Task: estimate the r2SCAN+rVV10 result for AuGeSb$_2$ (I$\bar{4}$2d, No. 122).
Answer: energy above the convex hull 130 meV atom⁻¹, cohesion energy 3.28 eV atom⁻¹, total density of states (TDOS) at E$_F$ 0.42 per eV per atom, γ$_{bare}$ 3.96 mJ/(mol K²), mass per unit volume 7.37 g/cc and formation energy with SOC 0.083 eV atom⁻¹

Task: estimate the DFT-r2SCAN result for KIn(TeO3)2 (Pnma).
Answer: Cv (T = 50 K) 54 J/(mol K), Cv (T = 100 K) 110 J/(mol K), Cv (T = 200 K) 170 J/(mol K), Cv (T = 298 K) 200 J/(mol K), Cv (T = 600 K) 233 J/(mol K) and Cv (T = 1000 K) 243 J/(mol K)

Q: What does PBEsol+DMFT give for RuCu3Al5 (I-4m2) (-2.4% uniaxial strain along [100])?
A: The γ is 11.808 mJ/(mol K²).

Task: estimate the DFT-r2SCAN result for tetragonal LaVO$_4$ (I4$_1$/amd, No. 141).
Answer: average linear thermal expansion coefficient at room temperature 2.967 ppm/K, Gruneisen gamma at room temperature 0.484, C$_p$ at room temperature 113.16 J/(mol K) and absolute entropy at 298.15 K 125.64 J/(mol K)
Measurements on LaVO4 (P21/c) find a linear thermal expansion coefficient of 9.74 10⁻⁶/K (303 to 1173 K, high-temperature powder XRD).

Q: What does DFT-r2SCAN give for TiPtSi (F$\bar{4}$3m, No. 216)?
A: The average linear thermal expansion coefficient at room temperature is 6.276 ppm/K, the Gruneisen gamma at room temperature is 1.557, the C$_p$ at room temperature is 67.08 J/(mol K) and the absolute entropy at 298.15 K is 77.79 J/(mol K).

Q: What does DFT-r2SCAN give for La$_2$Pt$_3$InGe$_4$ (P$\bar{4}$m2, No. 115)?
A: The energy above the convex hull is 32 meV atom⁻¹, the cohesion energy is 5.21 eV atom⁻¹, the total density of states (TDOS) at E$_F$ is 0.32 per eV per atom, the γ$_{bare}$ is 7.5 mJ/(mol K²), the mass per unit volume is 10.39 g/cc and the formation energy with SOC is -0.914 eV atom⁻¹.

Q: What does DFT-r2SCAN give for EuNiIn$_4$ (Cmcm, No. 63)?
A: The energy above the convex hull is 0.0 meV atom⁻¹, the cohesion energy is 3.17 eV atom⁻¹, the total density of states (TDOS) at E$_F$ is 0.39 per eV per atom, the γ$_{bare}$ is 5.52 mJ/(mol K²) and the mass per unit volume is 8.17 g/cc.

Task: estimate the r2SCAN+U result for ZnNiAu2O6 (C2/c).
Answer: energy above the convex hull 163 meV atom⁻¹, total density of states (TDOS) at E$_F$ 0.40 per eV per atom, γ$_{bare}$ 9.4 mJ/(mol K²), mass per unit volume 8.80 g/cc and formation energy with SOC -0.596 eV atom⁻¹

Task: estimate the PET-OMat, harmonic, at constant volume, on a structure that the potential relaxed and DFT didn't result for Ti$_4$RuGe (P$\bar{3}$m1, No. 164).
Answer: constant-volume heat capacity C$_V$ at 298 K (MLIP, harmonic approximation) 138.6 J/(mol K)

Task: estimate the PBEsol+DMFT result for NiAs-type TiS.
Answer: γ 4.746 mJ/(mol K²)

Q: What does a learned potential, harmonic, at constant volume, without any electrons' part, on a structure that the potential relaxed and DFT didn't give for K$_2$NaRuO$_5$ (P3$_1$, No. 144)?
A: The constant-volume heat capacity C$_V$ at 298 K (MLIP, harmonic approximation) is 181.8 J/(mol K).

Task: estimate the DFT-r2SCAN result for PtAgSn$_2$ (P$\bar{3}$m1, No. 164).
Answer: energy above the convex hull 49 meV atom⁻¹, cohesion energy 4.05 eV atom⁻¹, total density of states (TDOS) at E$_F$ 0.36 per eV per atom, γ$_{bare}$ 3.36 mJ/(mol K²), mass per unit volume 10.3 g/cc and formation energy with SOC -0.264 eV atom⁻¹

Task: estimate the PBEsol+DMFT result for Ru$_4$PdGa$_5$ (P4/mmm, No. 123).
Answer: γ 22.73 mJ/(mol K²)

Q: What does PET-OMAD-S (machine-learned potential) give for Al6AsN5 (P31m)?
A: The average linear thermal expansion coefficient at room temperature is 3.735 ppm/K, the Gruneisen gamma at room temperature is 0.777, the C$_p$ at room temperature is 205.7 J/(mol K) and the absolute entropy at 298.15 K is 165.7 J/(mol K).

Task: estimate the r2SCAN, harmonic, at constant volume result for Sc4BS3 (Cmmm).
Answer: harmonic heat capacity at 298 K by r2SCAN 172.0 J/(mol K)

Task: estimate the r2SCAN+rVV10 result for Cd$_5$Te$_4$S (R3m, No. 160).
Answer: phonon entropy at 50 K 105 J/(mol K), phonon entropy at 100 K 217 J/(mol K), phonon entropy at 200 K 367 J/(mol K), phonon entropy at 298 K 462 J/(mol K), phonon entropy at 600 K 633 J/(mol K) and phonon entropy at 1000 K 760 J/(mol K)